| Compound | Space group | experiment | Functional | Total (electronic + ionic) dielectric constant |
|---|---|---|---|---|
| ε-FeSi | P213 | static permittivity 300 (single crystal, 20 K, infrared reflectivity with Kramers-Kronig analysis) | r2SCAN+D4, with PBEsol+U's ε∞ | 57 |